## Fe6IrGa [R-3m, no. 166]
r2SCAN meta-GGA results
nearest neighbours (Fe–Fe): 2.50 Å
nearest neighbours (Fe–Ga): 2.53 Å
nearest neighbours (Fe–Ir): 2.53 Å

## spinel CuRh2S4 [Fd-3m]
r2SCANh results
energy of formation: -0.6 eV/atom

## NaLi2PO4 [Pnma, no. 62]
r2SCAN meta-GGA results
field gradient Vzz (Na): -1.43 ×10²¹ V/m²
field gradient's asymmetry (Na): 0.62
quadrupole coupling size (Na): 3.59 MHz
highest NQR line (Na): 1.91 MHz
field gradient Vzz (Li): 0.084 ×10²¹ V/m²
field gradient's asymmetry (Li): 0.77

## tellurium (Te) [P3121, no. 152]
derived from r2SCAN and from AFQMC on cohesion (with the RPA's size correction) results
cohesive energy per volume by AFQMC: 0.0652 eV/Å³

## La2Ni5Cu5 [Pmmm, no. 47]
r2SCAN meta-GGA results
states at the Fermi level per eV per atom of its element (La 5d): 0.52
states at the Fermi level per eV per atom of its element (La 4f): 0.051
states at the Fermi level per eV per atom of its element (Ni 3d): 0.58
states at the Fermi level per eV per atom of its element (Cu 3d): 0.096

## YV2Ga2 [I4/mmm], at 10 GPa
HISS results
lowest optical phonon at the zone centre (negative if imaginary): 163.7 cm⁻¹

## AcNiZn [P-6m2, no. 187]
r2SCAN meta-GGA results
states at the Fermi level per eV per atom of its element (Ac 6d): 0.76
states at the Fermi level per eV per atom of its element (Ac 5f): 0.14
states at the Fermi level per eV per atom of its element (Ni 3d): 0.40
states at the Fermi level per eV per atom of its element (Zn 3d): 0.008

## FeRuPt4Ni4 [P4mm, no. 99], -0.75% biaxial strain in the (110) plane
r2SCAN meta-GGA results
computed band gap: 0.0 eV

## RbFe2AuI8 [C2/m]
r2SCAN+U+rVV10 results
electrons per atom (filled shells, I 5p): 5.4
band centre from the valence band top (filled shells, I 5p): -2.12 eV

## Ag(111)/CaCd2P2(10-11), coincidence cell 3
r2SCAN+rVV10 with HSE06 band edges results
remark: this method failed a lab check: a barrier's change between two metals on one substrate
electron barrier: 0.771 eV
hole barrier: 0.847 eV

## Cu8H [Fm-3m, no. 225], no spin
r2SCAN meta-GGA results
energy of formation: 0.1 eV/atom

## Si0.455C0.545:H glass (23 at.% H, 2.383 g/cm3)
r2SCAN+rVV10 results
remark: a learned potential made the glass; this method failed its lab check; its conductivities tend to be low
Allen-Feldman thermal conductivity (100 K): 0.419 W/(m K)
Allen-Feldman thermal conductivity (150 K): 0.658 W/(m K)
Allen-Feldman thermal conductivity (200 K): 0.832 W/(m K)
Allen-Feldman thermal conductivity (250 K): 0.954 W/(m K)
Allen-Feldman thermal conductivity (400 K): 1.15 W/(m K)
Allen-Feldman thermal conductivity (500 K): 1.22 W/(m K)

## SrCaF4 [P4/mmm], at 300 K
r2SCAN meta-GGA results
lattice thermal conductivity (a): 6.5 W/(m K)
lattice thermal conductivity (b): 6.5 W/(m K)
lattice thermal conductivity (c): 4.8 W/(m K)
measured: SrCaF4 (alloy, Fm-3m): thermal conductivity 3.38 W/(m K) (295 K)

## Ba3Pt8In [R3m, no. 160]
r2SCAN meta-GGA results
plasma frequency: 3.17 eV
rms Fermi velocity: 5.26 ×10⁵ m/s
resistivity times mean free path: 27.3 ×10⁻¹⁶ Ω m²
lowest plasma frequency: 3.14 eV
highest plasma frequency: 3.19 eV
resistivity times mean free path along best axis: 26.4 ×10⁻¹⁶ Ω m²

## AgScCr2O8 [I-4m2, no. 119], positive charge carriers (holes)
HSE06 + spin-orbit coupling results
Seebeck coefficient at 600 K (doping 1e+18 per cm³): 705 μV/K
Seebeck coefficient at 600 K (doping 1e+19 per cm³): 507 μV/K
Seebeck coefficient at 600 K (doping 1e+20 per cm³): 311 μV/K
Seebeck coefficient at 600 K (doping 1e+21 per cm³): 129 μV/K

## dicobalt nitride (Co2N) [Pnnm, no. 58]
r2SCAN meta-GGA results
bulk modulus: 199 GPa